[r2SCAN] Mg23Ce6P (Fm-3m): theoretical energy band gap = 0.00 eV
[PBEsol] M'-TaLuO4 (P2/c): lowest ω_opt(Γ) (< 0 if imaginary) = 99.42 cm⁻¹, ε_∞ (isotropic average) = 4.807, orientationally averaged refractive index in the long-wavelength limit = 2.192; vs measured: electronic permittivity 4.18 (M'-type fergusonite, P2/a, ceramic, 300 K, infrared reflectivity fit)
[PBEsol, with the gap widened to HSE06's] AlHoO3 (Pnma) (remark: 4f levels left out): ε_∞ (scissor-corrected to the HSE06 gap) = 3.7, static dielectric constant with the band gap corrected to the HSE06 value = 18.4
[r2SCAN] ZrCs2Cl6 (P-3m1): a-axis length = 7.340 angstrom, lattice constant c = 6.060 angstrom, mass per unit volume = 3.346 g cm⁻³, ⟨d_NN⟩ = 2.745 angstrom, ⟨d_NN⟩ for Cl = 2.479 angstrom; vs measured: ZrCs2Cl6 (cubic, Fm-3m): density 3.33 g/cm³
[r2SCAN] CuNi2FeN (P4/mmm): magnetic moment = 0.00 μ_B/atom
[r2SCAN] post-perovskite IrCaO3: a-axis length = 3.172 angstrom, cell length b = 9.771 angstrom, lattice constant c = 7.300 angstrom, mass per unit volume = 8.230 g cm⁻³, ⟨d_NN⟩ = 2.070 angstrom, average distance d_avg from Ca to the 8 nearest atoms = 2.441 angstrom; vs measured: a = 3.146, b = 9.864, c = 7.299 Å (powder X-ray diffraction, on the paper's own axes)
[r2SCAN] ordered HgSe0.5Te0.5(100) surface (Pmn21), thickness t = 9.0 Å: theoretical energy band gap = 0.91 eV
[r2SCAN] SnZnNiCo (F-43m): interband part of Im ε(ω) at a photon energy of 0.5 eV = 5.9, interband part of Im ε(ω) at a photon energy of 0.75 eV = 7.4, interband part of Im ε(ω) at a photon energy of 1 eV = 8.8, interband part of Im ε(ω) at a photon energy of 1.25 eV = 9.7, interband part of Im ε(ω) at a photon energy of 1.5 eV = 11, interband part of Im ε(ω) at a photon energy of 2 eV = 13
[HSE06] CrCoCu2O4 (C2/m): theoretical energy band gap = 2.63 eV
[r2SCAN] Pd5CoP (P4/mmm): volume-normalised absorption cross-section of a small spherical particle in water over 400–700 nm = 14 μm²/μm³, volume-normalised absorption cross-section of a small spherical particle in water over 700–1350 nm = 4.3 μm²/μm³
[r2SCAN] AlAu6Ag (P4/mmm): L* value = 83, CIELAB a* = 7, color parameter b* = 9, CIELAB chroma C* = 11
[HSE06] glassy YO (atomic ratio Y:O = 40:60), Cl interstitial, mean value for the sites sampled (remark: this method failed its lab check; a learned potential made the glass; only 2 of 6 sites gave a value): effective electron–electron correlation energy U (charge state 0) = -1.08 eV